crystal  space group  system  functional  theoretical band gap [eV]  measured
SrCoSb  P63/mmc, no. 194  -  HSE06  0.0  -
La3Au3Bi4  I-43d  at 0.5 GPa  PBEsol  0.5  -
AlB4N5  I-4, no. 82  +3% uniaxial strain along [001], other dimensions held  DD-r2SCANH  5.9  -
8H-ZnS  P63mc, no. 186  -  GW (G0W0 from r2SCAN)  3.7  band gap = 3.83 eV (8H)
Al3As2Sb  I-4m2, no. 119  +2.25% biaxial strain in the (110) plane  HSE06  1.6  -
GeSe2  I-42d, no. 122  +1.5% biaxial strain in the (110) plane  MN15  4.1  unstrained GeSe2 (amorphous, glass): optical gap = 2.24 eV (approximate)
C8H8OS  P21/c, no. 14  -  HSE06  2.8  -
RaGdCuSe3  Cmcm, no. 63  -  r2SCAN+rVV10  1.3  -
BaMgF2  R-3m, no. 166  -  PBEsol  0.0  -
C12H14I2N2O8  P-1, no. 2  -  HSE06  4.6  -
La3SnP4  Pm-3m  -  SCAN  0.0  -
Ge3S3Se2Te  P3m1  -  vdW-DF3-opt2  0.0  -
CdAt2  R-3m, no. 166  -  HSE06  2.1  -
HfZr2Pt4Sb4  I-42m, no. 121  -  HSE06  1.3  -
Sc3Zn7Ga2  C2/m, no. 12  -  HSEsol  0.0  -
KAl2(PO4)2(OH)·4H2O  Pba2  -  HSE06  6.9  -
Ni8CuRhAl10  I4/mmm  +3% biaxial strain in the (001) plane  r2SCAN  0.0  -
MnAsO4  Pnma, no. 62  -  r2SCAN+U  1.5  -
In3GaAs2Sb2  Fmm2  -  PBEsol  0.0  -
Ag2(NH3)(N5)2  P21/c  -  r2SCAN  3.4  -
Tl3Pu2TiTe6  C2/m, no. 12  -  r2SCAN+rVV10  0.2  -
ilmenite-type CdGeO3  -  -  HSE06  3.4  -
Hg2SeS  P-4m2, no. 115  1 + 1 superlattice  LDA  0.0  -
Ca2As2Te  I4/mmm, no. 139  -  r2SCAN+rVV10  0.0  -
Zn(NO3)2·2H2O  P21/c, no. 14  -  HSE06  5.4  -
La3Ni4Sn4  Immm, no. 71  -  r2SCAN  0.0  -
cubic BaTiO3  Pm-3m  -  B3LYP  3.5  band gap = 3.41 eV (thermal gap from high-temperature equilibrium conductivity (above 600 C), conductivity minimum vs PO2)
Sr2TeH2  C2/m  -  SCAN  2.0  -
TiFe2Si  Fm-3m, no. 225  -  r2SCAN  0.8  TiFe2Si (full Heusler L2_1, Fm-3m): band gap = 0.4 eV (film, 300 K, optical absorption)
Tl2H4AsPO8  C2, no. 5  on the lattice of Cs2H4AsPO8  HSE06  5.7  -
AuCl3  P21/c, no. 14  at 8 GPa  GW (G0W0 from r2SCAN)  2.3  -
ZnAlSbTe  R3m, no. 160  -  HSE06  2.0  -